First-principles data

HgCa2O3 (R-3m, #166) | HSE | volume per atom 16.0 Å^3/atom
ordered Cd0.25Zn0.75S (R3m, #160), (11-20)-oriented surface, film thickness 7.7 Å | HISS | calculated Eg 3.80 eV; vs experimental value: Cd0.25Zn0.75S (alloy, P63mc): band gap 3.2 eV (film, optical absorption)